Calculated properties

[HSEsol] orthorhombic LiSrSb in Pnma: volume = 26.6 Å³/atom [experiment: volume = 27.29 Å³/atom (diffraction)]
[r2SCAN+rVV10] antiperovskite Nd3PbN in Pm-3m: volume = 25.1 Å³/atom
[r²SCAN] cubic mercuric telluride in F-43m: volume = 35.6 Å³/atom [experiment: volume = 33.85 Å³/atom (diffraction)]
[r2SCAN+U] rhombohedral NiCo2TeO6 in R3: volume = 10.7 Å³/atom
[r2SCAN+U+rVV10] trigonal Hg3CrSe2F6 in P-3m1: volume = 18.4 Å³/atom
[MACE-MPA-0 (machine-learned potential)] Ta2MoN3 in P-6: volume = 11.0 Å³/atom
[GGA-PBE] hexagonal Cs5AgBi2 in P6_3/mmc, no spin: volume = 54.7 Å³/atom
[CHGNet 0.3.0 (machine-learned potential)] rock-salt zirconium monocarbide: volume = 13.2 Å³/atom [experiment: volume = 12.98 Å³/atom (298 K, diffraction)]
[r2SCAN+rVV10] rhombohedral Ba2BiVO6 in R-3: volume = 14.6 Å³/atom
[r²SCAN] trigonal TiNbPS in P3m1: volume = 15.5 Å³/atom
[GGA-PBEsol] Si3C2Ge in Cmc21, at 16 GPa: volume = 11.9 Å³/atom
[r²SCAN] tetragonal BaZnSb2 in I4/mmm: volume = 30.3 Å³/atom
[r2SCAN+rVV10] rhombohedral MgGaSbTe in R3m: volume = 31.0 Å³/atom
[GGA-PBEsol] cubic barium titanium oxide, -0.75% biaxial strain in the (110) plane: volume = 12.5 Å³/atom [experiment: unstrained BaTiO3 (Pm-3m): volume = 12.86 Å³/atom (diffraction)]
[r²SCAN] ThSbTe in P4/nmm: volume = 30.3 Å³/atom
[r2SCAN+rVV10] Ca3MgSi2 in Pmn21: volume = 25.0 Å³/atom
[r²SCAN] orthorhombic RbAcTi2O6 in C222_1: volume = 13.3 Å³/atom
[GGA-PBE] 2H-silicon carbide: volume = 10.6 Å³/atom [experiment: volume = 10.34 Å³/atom (diffraction)]
[PET-OMAD-S (machine-learned potential)] CsCl-type cesium bromide in Pm-3m: volume = 38.1 Å³/atom
[r²SCAN] 1T-palladium ditelluride: volume = 25.1 Å³/atom [experiment: volume = 23.90 Å³/atom (113 K, diffraction)]
[r2SCAN+rVV10] Rb2SeCl4 in P4/mmm: volume = 32.1 Å³/atom
[r²SCAN] monoclinic RbGaSn2O6 in C2/m: volume = 14.3 Å³/atom
[GFN1-xTB (tight binding)] hexagonal diamond (carbon): volume = 5.6 Å³/atom [experiment: volume = 5.66 Å³/atom (diffraction)]
[r²SCAN] ZrAuIn in F-43m: volume = 22.5 Å³/atom
[r²SCAN] tetragonal TaVW2 in P4/mmm: volume = 15.7 Å³/atom
[r²SCAN] monoclinic Na5InS4 in P2_1: volume = 23.9 Å³/atom
[CHGNet 0.3.0 (machine-learned potential)] zinc-blende InP in F-43m: volume = 26.4 Å³/atom [experiment: volume = 25.41 Å³/atom (diffraction)]
[r²SCAN] monoclinic SrB2P2O9 in C2: volume = 11.6 Å³/atom
[r²SCAN] SrRh2Si2 in I4/mmm: volume = 18.0 Å³/atom
[r²SCAN] cubic Mn2NbSn in Fm-3m: volume = 16.6 Å³/atom
[r2SCAN+rVV10] SrSiP2 in I-42d: volume = 22.7 Å³/atom
[r²SCAN] cubic Mo3Ir in Pm-3n: volume = 15.3 Å³/atom